{"formula": "Zn2AuCaGe", "sg": "I4mm, No. 107", "xc": "MACE-MPA-0 (machine-learned potential)", "minimum optical phonon frequency ω_min at the Γ point (imaginary modes negative) [cm⁻¹]": 63.35}
{"formula": "Sr2MgSbO6", "sg": "R-3", "xc": "r2SCAN meta-GGA", "spontaneous magnetization [T]": 0.091, "spin polarization at EF [%]": -98}
{"formula": "Mn4Fe", "sg": "I4/m, No. 87", "case": "cell parameters taken from FeNi4", "xc": "DFT (PBEsol)", "average nearest-neighbor distance [Å]": 2.436, "average distance from the Mn site to its 12 nearest neighbors [Å]": 2.463}
{"formula": "NbHfSrNaO6", "sg": "F-43m, No. 216", "xc": "HSE06 hybrid DFT", "calculated energy band gap [eV]": 4.0}
{"formula": "Ti3CoAl3Si2", "sg": "P-62m", "xc": "r2SCAN meta-GGA", "plasma frequency ωp [eV]": 2.75, "rms band velocity at the Fermi level [×10⁵ m/s]": 2.96, "product of electrical resistivity ρ and carrier mean free path λ [×10⁻¹⁶ Ω m²]": 21.2, "minimum plasma energy ħω_p [eV]": 2.66, "maximum plasma frequency [eV]": 2.92, "ρλ product along the best axis [×10⁻¹⁶ Ω m²]": 15.5}
{"formula": "TlK2Rb3Br6", "sg": "C2/m, No. 12", "xc": "r2SCAN+rVV10", "C46 [GPa]": -3.6}
{"formula": "CaIrGa3Al", "sg": "Pmma", "xc": "r2SCAN meta-GGA", "Ir 5d PDOS per atom integrated over occupied states": 8.1, "occupied Ir 5d band center relative to the Fermi level [eV]": -3.34, "Ga 4s PDOS per atom integrated over occupied states": 1.1, "occupied Ga 4s band center relative to the Fermi level [eV]": -6.54, "Ga 4p PDOS per atom integrated over occupied states": 2.3, "occupied Ga 4p band center relative to the Fermi level [eV]": -3.31}
{"formula": "MoIr3 deposited on ZnO(000-1)", "xc": "r2SCAN meta-GGA", "energy per unit interface area [J/m2]": 2.32}
{"formula": "strontianite (SrCO3)", "sg": "Pnma", "case": "at 300 K", "observed": "thermal conductivity = 1.34 W/(m K) (polycrystal, 99% dense, 304 K, steady state)", "xc": "r2SCAN meta-GGA", "phononic part of the thermal conductivity [W m-1 K-1]": 3.5, "κL (isotopically pure) [W m-1 K-1]": 3.5, "lattice thermal conductivity of a polycrystal with 100 nm grains [W m-1 K-1]": 2.8, "lattice component of thermal diffusivity [mm²/s]": 1.7, "CV [MJ/(m³ K)]": 2.09}
{"formula": "RbCsHOCl", "sg": "P1, No. 1", "xc": "GAM", "minimum optical phonon frequency ω_min at the Γ point (imaginary modes negative) [cm⁻¹]": 35.19, "average ε∞": 2.358, "polarization-averaged long-wavelength refractive index": 1.536}
{"formula": "In0.0625Ga0.9375N/In0.375Al0.625N on In0.375Al0.625N(0001)", "xc": "HSE06 + SOC", "calculated bandgap of In0.0625Ga0.9375N [eV]": 2.731, "calculated bandgap of In0.375Al0.625N [eV]": 2.849}
{"formula": "CaScO(BO3)", "sg": "Pnma", "case": "Ca migration by the vacancy mechanism, charge: 2, path: the easiest", "xc": "r2SCAN on a learned potential's paths", "diffusion energy barrier [eV]": 1.57}
{"formula": "lead telluride", "sg": "P63/mmc, No. 194", "observed": "PbTe (Fm-3m): formation enthalpy = -70.6 kJ/mol (at 298 K)", "xc": "r2SCAN+rVV10", "formation energy per atom [eV atom⁻¹]": -0.4}
{"formula": "Fe4Ti2O9", "sg": "P-1", "xc": "HSE06 hybrid DFT", "highest Fe on-site moment magnitude within atom-centered spheres [μ_B]": 3.95, "highest O on-site moment magnitude within atom-centered spheres [μ_B]": 0.12}
{"formula": "TiMnCa2O6", "sg": "P21/c, No. 14", "xc": "r2SCAN+U", "ratio of bulk modulus to shear modulus": 1.70, "longitudinal elastic wave velocity (vl) [km/s]": 8.96, "transverse sound velocity [km/s]": 5.15, "mean sound velocity vm [km/s]": 5.72, "θ_Debye [K]": 772, "minimum lattice thermal conductivity κ_min [W m-1 K-1]": 2.2}
{"formula": "SrB2ZrS3O3", "sg": "P1", "xc": "MACE-MPA-0 (machine-learned potential)", "formation energy per atom [eV atom⁻¹]": -2.0}
{"formula": "alpha-copper indium diselenide", "case": "Sc replacing In (Sc_In), 1/8 substitution", "observed": "undoped CuInSe2 (chalcopyrite, I-42d): band gap = 1.02 eV", "xc": "r2SCANh", "calculated largest Eg near the Fermi energy [eV]": 0.957, "calculated highest occupied to lowest unoccupied eigenvalue gap [eV]": 0.957}
{"formula": "LaCaSbTe", "sg": "R3m, No. 160", "xc": "r2SCAN+rVV10", "K0 [GPa]": 46}
{"formula": "Sn7Ti3O20", "sg": "Cmmm, No. 65", "case": "Cl replacing O (Cl_O), 8o position, fractional coordinates 0.2, 0, 0.3", "xc": "r2SCAN with HSE06 band edges", "remark": "further charges may be stable", "charge-state transition level (+1/0) referenced to the VBM [eV]": 3.16, "charge-state transition level (+1/0) under the CBM [eV]": 0.55}
{"formula": "Cr6InP", "sg": "Pm-3", "case": "on the lattice of Cr6AlP", "xc": "HSEsol", "K0 [GPa]": 325}
{"formula": "CdMg5S6", "sg": "C2/m, No. 12", "case": "(010) slab, 11.1 Å slab", "xc": "HSE06 hybrid DFT", "E_vac − E_CBM [eV]": 3.1}
{"formula": "Ir2RuTe6", "sg": "C2/m, No. 12", "xc": "r2SCAN meta-GGA", "average Ru Bader charge [e]": -0.06, "average Ir Bader charge [e]": -0.39, "average Te Bader charge [e]": 0.14}
{"formula": "AlCrCd2O5", "sg": "Ima2, No. 46", "xc": "PBE+U", "calculated band gap on the k-point mesh, which may exceed the true gap (0 if below 0.1 eV) [eV]": 0.60}
{"formula": "Y4IrTe3", "sg": "Cmmm", "case": "P2/m order", "xc": "optB88-vdW", "remark": "doubtful: a label or description may not fit the structure that was computed", "density of states N(E) averaged over approximately EF ± 0.4 eV [states/eV per atom]": 0.644, "E − E(Cmmm ordering) [meV atom⁻¹]": 0.000}